Calculations on orthorhombic CaVO3 in Pnma with r2SCAN+U yield a calculated band gap of 0.26 eV.

Calculations on LaBiS2I2 in Pmm2 with r2SCAN+D4 yield a formation energy of -1.30 eV per atom.

With r2SCAN, we obtain for YCoGa in Pnma a largest atomic moment of 1.48 μB, a magnetisation of 0.00 T, a size of the spin polarisation at Fermi level of 0.0 % and a lead of parallel spins over the best other order of -90 meV per magnetic atom.

With LDA, we obtain for a 2D sheet of ZrTe2 in P-3m1 (1 monolayer) (remark: doubtful: it includes the strain energy of another functional's geometry) a formation energy of -0.80 eV per atom.

With r2SCAN, we obtain for MgRhB in F-43m a calculated band gap of 0.00 eV.

Calculations on InAlP2 in P3m1 with GW (G0W0@PBE) yield a calculated smallest direct gap of 2.411 eV. In the lab, In0.5Al0.5P (zincblende random alloy, F-43m) shows a smallest direct gap of 2.6 eV (film, low-temperature optical absorption).

Calculations on Li5BC2 in R-3m with HSE06 yield a calculated least direct gap of 2.85 eV.

With PBE, we obtain for ordered CaMo0.5W0.5O4 in I-4 a formation energy of -2.60 eV per atom.